DFT results

NTa$_{2}$Zr (space group P4/nmm, #129) | r2SCAN (remark: without LO-TO splitting) | highest-frequency Γ mode without LO–TO splitting: 551 cm^-1
SrPd2F8 (space group C2/m) | r2SCAN (remark: without LO-TO splitting) | highest-frequency Γ mode without LO–TO splitting: 595 cm^-1
CdBeTe2 (space group Pmc21) | r²SCAN+rVV10 (remark: without LO-TO splitting) | highest-frequency Γ mode without LO–TO splitting: 465 cm^-1
BaBr$_{6}$Th (space group Pmma, #51) | r²SCAN+rVV10 (remark: without LO-TO splitting) | highest-frequency Γ mode without LO–TO splitting: 174 cm^-1
La2BiO2 (space group I4/mmm) | HSE12s (remark: without LO-TO splitting) | highest-frequency Γ mode without LO–TO splitting: 448 cm^-1
beryllium telluride (space group P4$_{2}$/mnm, #136), +1% uniaxial strain parallel to [110] | PBEsol (remark: without LO-TO splitting) | highest-frequency Γ mode without LO–TO splitting: 509 cm^-1; vs measured: BeTe (F-43m): highest zone-centre phonon = 461 cm⁻¹ (film, Raman scattering)
Ag$_{3}$Bi (space group Pmmn, #59), same cell size and shape as Ag$_{3}$Sb | MACE-MPA-0 (machine-learned potential) (remark: without LO-TO splitting) | highest-frequency Γ mode without LO–TO splitting: 129 cm^-1
C$_{2}$SSbZr$_{4}$ (space group P-6m2, #187) | PBEsol (remark: without LO-TO splitting) | highest-frequency Γ mode without LO–TO splitting: 570 cm^-1
GeInSb (space group R-3m, #166) | r2SCAN (remark: without LO-TO splitting) | highest-frequency Γ mode without LO–TO splitting: 229 cm^-1
Cu2ZrBi2 (space group P-3m1) | SOGGA11 (remark: doubtful: it relaxed to a cell whose proportions differ from the given one's by over 8%; without LO-TO splitting) | highest-frequency Γ mode without LO–TO splitting: 196 cm^-1
BO$_{2}$SeY (space group Cmc2$_{1}$, #36) | r2SCAN (remark: without LO-TO splitting) | highest-frequency Γ mode without LO–TO splitting: 1497 cm^-1
Cd$_{4}$HgTe$_{5}$ (space group Imm2, #44) | r2SCAN (remark: without LO-TO splitting) | highest-frequency Γ mode without LO–TO splitting: 152 cm^-1
HfTi$_{3}$Zn$_{4}$ (space group I4/mmm, #139) | PBEsol (remark: without LO-TO splitting) | highest-frequency Γ mode without LO–TO splitting: 277 cm^-1
Mg2La2Pd (space group I4/mmm) | r2SCAN (remark: without LO-TO splitting) | highest-frequency Γ mode without LO–TO splitting: 220 cm^-1
Al2AuAgTe4 (space group #82) | r²SCAN+rVV10 (remark: without LO-TO splitting) | highest-frequency Γ mode without LO–TO splitting: 317 cm^-1
In$_{2}$PSn (space group P6$_{3}$/mmc, #194) | PBEsol (remark: without LO-TO splitting) | highest-frequency Γ mode without LO–TO splitting: 194 cm^-1
H$_{2}$O$_{8}$Pb$_{4}$S (space group P-1, #2) | r²SCAN+rVV10 (remark: without LO-TO splitting) | highest-frequency Γ mode without LO–TO splitting: 3765 cm^-1
Al$_{4}$CuIr$_{3}$ (space group P4/mmm, #123) | optPBE-vdW (remark: without LO-TO splitting) | highest-frequency Γ mode without LO–TO splitting: 413 cm^-1
HgPb$_{2}$Se$_{2}$Te (space group Cm, #8) | r2SCAN (remark: without LO-TO splitting) | highest-frequency Γ mode without LO–TO splitting: 157 cm^-1
FeRb$_{3}$S$_{3}$ (space group P2$_{1}$/c, #14) | r²SCAN+rVV10 (remark: without LO-TO splitting) | highest-frequency Γ mode without LO–TO splitting: 361 cm^-1
MgHg4S5 (space group I-4m2) | PBEsol (remark: without LO-TO splitting) | highest-frequency Γ mode without LO–TO splitting: 343 cm^-1
dicalcium silicate (space group Pbam, #55) | r2SCAN (remark: without LO-TO splitting) | highest-frequency Γ mode without LO–TO splitting: 881 cm^-1
MnO$_{6}$SnTi (space group P4$_{2}$nm, #102) | r²SCAN+U (remark: without LO-TO splitting) | highest-frequency Γ mode without LO–TO splitting: 787 cm^-1
BaMg$_{4}$Sr (space group F-43m, #216) | r2SCAN (remark: without LO-TO splitting) | highest-frequency Γ mode without LO–TO splitting: 223 cm^-1